HSE06 predicts that AuTc(PO4)2 (P-1) has a calculated smallest direct band-gap energy E_g,dir of 2.14 eV.
HSE06 predicts that Bi17W3O34 (P1, No. 1) has a calculated smallest direct band-gap energy E_g,dir of 1.73 eV and a calculated energy gap including spin-orbit interaction of 1.16 eV.
r2SCAN gives ScMg14Ag (P4/mmm) a Sc 3d partial density of states at the Fermi level per eV per Sc atom of 1.35 and an Ag 4d partial density of states at the Fermi level per eV per Ag atom of 0.023.
r2SCAN predicts that Ba3ScTe2O9 (P-3m1) has a daylight transmittance of a 10 nm film of 85 %, a width of the hyperbolic region of 0.36 eV and an average interband ε₂ between 800 and 2500 nm of 0.04.
r2SCAN gives CaLa2Co9 (R-3m, No. 166) a site-resolved magnetic moment (Ca) of -0.14 Bohr magnetons and a site-resolved magnetic moment (La) of -0.34 Bohr magnetons.
r²SCAN+rVV10 and r²SCAN predicts that BaGa4Se7 (Pc, No. 7) has a maximum longitudinal piezoelectric modulus e of 0.39 C m⁻², an effective d_33 along the optimum direction of 9.3 pC/N, a highest piezoelectric d constant for shear deformation of 14.5 pC/N, a hydrostatic charge coefficient d_h (absolute value) of 1.4 pC/N, a maximum longitudinal g coefficient of 73.3 mV m/N and a maximum k_t² of 2.0 %.
a dielectric-dependent hybrid + SOC predicts that the SrHfO3/KNbO3 interface, pseudomorphic on SrHfO3(001) has a ΔE_v (first layer relative to the second layer) of -0.729 eV, a calculated energy gap of the first layer of 6.437 eV and a calculated energy gap of the second layer of 2.716 eV.
PET-OMat-S (machine-learned potential) predicts that Cd3Y3AgCuZn (P-6) has an E_f of -0.35 eV atom⁻¹.
r²SCAN+rVV10 gives TlBiGeS3 (P2_1/m, No. 11) a density of states effective mass for electrons of 0.67 m_e, an effective DOS N_c (T = 300 K) of 1.4e+19 per cm³, an energy distance from the lowest conduction band to the next of 0.00 eV, an effective mass of holes of 0.60 m_e, a hole DOS effective mass of 1.2 m_e and an effective valence band density of states (300 K) of 3.5e+19 per cm³.
r2SCAN gives Cs2Zn(N3)4(010) surface (Pca2_1, No. 29) (top layer Cs (out of Cs2N2), then half a layer of N, half a layer of N, half a layer of N, CsN2 (out of Cs2N2) and N, from the bulk band edges) an E_vac − E_VBM of 4.69 eV.
BKS (force field) gives α-cristobalite SiO2 (P4_12_12, No. 92) (uniaxially strained by +2% along [001]) an atomic volume of 13.4 Å³/atom. Experimentally, unstrained SiO2 (P41212) has a volume of 14.35 Å³/atom (diffraction).
r2SCAN gives V32N3 (P2/m, No. 10) a DOS at E_F of 1.09 per eV per atom.